vergasovaite (Cu₃MoO₅(SO₄)); DFT (r2SCAN); E_above_hull: 0.0 meV atom⁻¹; atomisation energy per atom: 4.61 eV atom⁻¹; calculated density: 4.52 g/cc
NaScNb(PO₄)₃ in R3c, No. 161; DFT (r2SCAN); electron effective mass in the ab plane: 9.2 m_e; electron effective mass along the c axis: 7.6 m_e
barium indium protactinium chloride BaIn₂PaCl₈ in Pmmm, No. 47; r2SCAN+rVV10; electron density-of-states effective mass: 14 m_e; effective density of states at the conduction band edge at 300 K: 1.3e+21 per cm³; energy distance to the next-lowest conduction band with the same spin orientation: 0.06 eV; effective mass of a hole (m*_h): 47 m_e; m_h* (DOS): 15 m_e; effective density of states in the valence band at 300 K: 1.5e+21 per cm³
GeSi₂ in P3̄m1, No. 164, under 1.5 GPa; DFT (r2SCAN); V/N: 20.5 Å³ per atom
chalcopyrite cadmium germanium arsenide in I4̄2d, No. 122; DFT (r2SCAN); G_H: 31.02 GPa; Young's modulus (Voigt–Reuss–Hill average): 79.67 GPa; C11: 92.56 GPa; C12: 46.24 GPa; C13: 48.67 GPa; C33: 81.66 GPa [expt.: shear modulus 29.5 GPa, Young's modulus 74 GPa, C11 94.5 GPa (chalcopyrite, single crystal, 290 K, ultrasonic wave velocity), C12 59.6 GPa (chalcopyrite, single crystal, 290 K, ultrasonic wave velocity), C13 59.6 GPa (single crystal), C33 83.4 GPa (tetragonal, single crystal, 298 K)]
sodium calcium hydride Na₄CaH₆ in Cmcm, No. 63; DFT (r2SCAN); nearest-neighbour Na–H distance: 2.22 angstrom; nearest-neighbour Ca–H distance: 2.24 angstrom
BaYAu2Sb2 in P-3m1; r2SCAN+rVV10; 5s-projected electron count per Sb site in the occupied bands: 1.7; band center ε_5s − E_F of occupied Sb states: -10.16 eV; 5p-projected electron count per Sb site in the occupied bands: 4.2; band center ε_5p − E_F of occupied Sb states: -3.40 eV
cubic MgO(100)/cubic MgAl₂O₄(100) heterojunction; r2SCAN+rVV10 with HSE06 band edges; valence band offset ΔE_v (positive if lower in MgAl₂O₄): 1.92 eV; conduction band offset ΔE_c (positive if lower in MgAl₂O₄): 1.34 eV
monoclinic SrSiO₃(100) with a cubic Ni(100) overlayer; r2SCAN+rVV10; shortest film–substrate distance: 2.00 angstrom; interface dipole: 2.57 eV
Ti₁₁SbAl₄C₈ in Aem2, No. 39, long dopant–dopant distance; DFT (r2SCAN); density of states N(E) averaged over approximately E_F ± 0.4 eV: 0.332 states/eV per atom; E_int of the pair (< 0 for attraction): 0.208 eV
Mg2In in Immm; DFT (r2SCAN) (remark: metallic, and in good metals electrons carry most of the heat); Wiedemann–Franz estimate of the electron thermal conductivity in PBEsol at 300 K: 130 W/m·K; B/G ratio: 2.39; longitudinal sound velocity: 4.21 km/s; transverse acoustic velocity: 2.18 km/s; mean sound speed: 2.44 km/s; θ_Debye: 257 K; κ_min: 0.60 W/m·K
ScRhNiZn in F-43m, neutral Sc-on-Zn antisite, 32-atom cell; DFT (r2SCAN); mean outward relaxation of the nearest neighbours around the defect: 0.005 angstrom; maximum host-atom displacement Δr_max: 0.068 angstrom
intermetallic BaSrZn₆In in P3m1, No. 156; hybrid DFT (HSE06); density of states N(E) averaged over approximately E_F ± 0.4 eV: 0.394 states/eV per atom
cesium gold selenide CsAuSe₄ in Cmcm, No. 63; r2SCAN+rVV10; principal EFG component V_zz at the Cs site: -9.74 ×10²¹ V/m²; η_Q(Cs): 0.12; size of the Cs NMR quadrupolar coupling C_Q: 0.807 MHz; max. NQR freq. (Cs): 0.173 MHz; principal EFG component V_zz at the Se site: -50.0 ×10²¹ V/m²; η_Q(Se): 0.77
lanthanum yttrium silicide La₃Y₃Si₄ in Amm2, No. 38; DFT (r2SCAN); plasma energy: 2.04 eV; √⟨v_F²⟩: 2.40 ×10⁵ m/s; product of resistivity and mean free path: 30.9 ×10⁻¹⁶ Ω m²; minimum plasma frequency: 1.78 eV; maximum plasma frequency: 2.35 eV; resistivity × MFP along the best axis: 23.8 ×10⁻¹⁶ Ω m²
Hf₂ZrPdCu₂Al₃ in Amm2, No. 38; DFT (r2SCAN); size of the Zr NMR quadrupolar coupling C_Q: 32.8 MHz; max. NQR freq. (Zr): 9.50 MHz; principal EFG component V_zz at the Pd site: -5.39 ×10²¹ V/m²; η_Q(Pd): 0.17; size of the Pd NMR quadrupolar coupling C_Q: 86.0 MHz; max. NQR freq. (Pd): 25.6 MHz
SrTa8O14 in Pbam; Boltzmann equation in r2SCAN; relative coherence contribution to the lattice thermal conductivity at 300 K (r2SCAN): 7.10 %; κ_L anisotropy (max/min) at 300 K from the r²SCAN phonon BTE: 1.51; r2SCAN BTE phonon thermal conductivity κ_ph in the direction of poorest heat conduction at 300 K: 4.03 W/m·K; mean relative phonon linewidth at 300 K (r2SCAN): 1.2 %; average lattice thermal conductivity at 300 K from the Boltzmann transport equation with r2SCAN: 5.14 W/m·K
strontium hafnium oxide Sr₂Hf₃O₈ in C2/m, No. 12, hafnium vacancy, Wyckoff position 4h (0, 0.26, 0.5), at the chemical potential limit most favourable to the defect; r2SCAN with HSE06 band edges; defect formation energy at the valence band maximum (q = -2): 9.91 eV; defect formation energy at the valence band maximum (q = -3): 12.37 eV; defect formation energy at the valence band maximum (q = -4): 14.69 eV
CuIn₃P₂Te₂ in P4̄m2, No. 115, fluorine atom occupying a tellurium lattice site, at the defect's most favorable μ limit; r2SCAN+rVV10 with HSE06 band edges; defect formation enthalpy with the Fermi energy at midgap: 1.36 eV
triclinic nickel metavanadate; r2SCAN+U; u_rms(O) along a at 298 K: 0.085 angstrom; rms vibrational amplitude of O in the b direction at 298 K: 0.084 angstrom; square root of the c-axis mean-square displacement (MSD) of O at 298 K: 0.083 angstrom
Ni2CoAl5 in Imm2; BEEF-vdW; V/N: 13.0 Å³ per atom
amorphous Ta2O5, Co on Ta's site, mean over sites; hybrid DFT (HSE06) (remark: this method missed its lab check; a learned potential made the glass; only 3 of 6 sites gave a value); vertical defect level above E_v, charge state -1 to 0: 0.17 eV; E_CBM − ε_vert(-1→0): 4.77 eV; vertical defect level above E_v, charge state -2 to -1: 0.32 eV; E_CBM − ε_vert(-2→-1): 4.59 eV
Ge₂P₂S₆ in Pc, No. 7; r2SCAN+rVV10 shifted to the HSE06 gap; refractive index n (λ → ∞): 2.60; high-frequency dielectric constant: 6.76; refractive index at a wavelength of 589 nm: 2.78; long-wavelength Δn: 0.120; refractive-index anisotropy at 589 nm: 0.165; constringence: 11
calcium hafnium nitride Ca₄HfN₄ in P1̄, No. 2; r2SCAN + SOC; hole-band spin splitting: 0.00 meV; α (VB spin splitting): 0.00 eV Å; spin splitting Δ_CB: 0.00 meV; conduction band spin splitting parameter α_c: 0.00 eV Å
cubic K₂PtCl₆(100) with a monoclinic Ag₂SiS₃(001) overlayer; r2SCAN+rVV10; ideal work of separation: 0.34 J m⁻²; shortest film–substrate distance: 2.79 angstrom; interface dipole: 1.40 eV
ordered MgS₀.₂₅Se₀.₇₅ in Pmn2₁, No. 31; DD-RSH-CAM; computed lowest direct bandgap: 4.515 eV
La₂CrSbO₇ in Imma, No. 74, temp. 600 K; r2SCAN+U; frequency at 50% cumulative lattice thermal conductivity for 100 nm grains: 74 cm⁻¹; frequency at 90% cumulative lattice thermal conductivity for 100 nm grains: 278 cm⁻¹
KCd(CO₃)F in P6̄c2, No. 188, holes; HSE06 + SOC (remark: The holes are so heavy that they may hop rather than move in bands, which the calculation assumes); maximum PF/τ at 300 K: 24 ×10¹⁰ W/(m K² s); maximum PF/τ at 600 K: 22 ×10¹⁰ W/(m K² s); maximum PF/τ at 900 K: 20 ×10¹⁰ W/(m K² s)
intermetallic Sc₂Pt₄GaAl in Amm2, No. 38; DFT (r2SCAN); reflectance trough wavelength: 400 nm; reflectance at the dip: 40 %
NaLiAu₂Pb₂Te₄ in P2, No. 3; DFT-PBEsol (remark: doubtful); mean electronic dielectric constant ε_∞: 14.21; long-wavelength index of refraction (isotropic average): 3.770
YAB (YAl3(BO3)4) in R32; DFT (r2SCAN); G (polycrystalline average): 91.6 GPa; aggregate Young's modulus: 239 GPa; aggregate Poisson's ratio: 0.306; C11: 418 GPa; C12: 212 GPa; C13: 98.5 GPa [expt.: C11 404.7 GPa (295 K, ultrasonic pulse-echo), C12 211.4 GPa (295 K, ultrasonic pulse-echo), C13 97.5 GPa (295 K, ultrasonic pulse-echo)]
LiTaO3 in Pnma, Ta vacancy; r2SCAN with HSE06 band edges; 0–0 transition energy for electron capture starting from charge state -4: 2.46 eV; reorganization energy for electron capture by the q = -4 defect: 1.36 eV; average phonon energy ⟨ħω⟩ for electron trapping at a defect of charge -4: 63 meV; lower limit on the Huang–Rhys factor for electron capture by a center of charge -4: 21.5; classical electron capture barrier ΔE_b (initial charge -4): 0.22 eV; luminescence band maximum for radiative capture of an electron by the defect with charge -4: 1.10 eV